| formula | symmetry | case | method | V/N [Å³/atom] | experimental value |
|---|---|---|---|---|---|
| ZrRh₂Pt | P4/mmm | - | r²SCAN | 15 | - |
| NaCl-type PaP | - | - | r²SCAN | 22 | - |
| ε-tantalum(III) nitride | P6̄2m | 8 GPa | GGA-PBEsol | 11 | TaN (P-62m) at ambient pressure: volume = 11.34 Å³/atom (diffraction) |
| Pt₆Zn₅In | Immm | - | r²SCAN | 15 | - |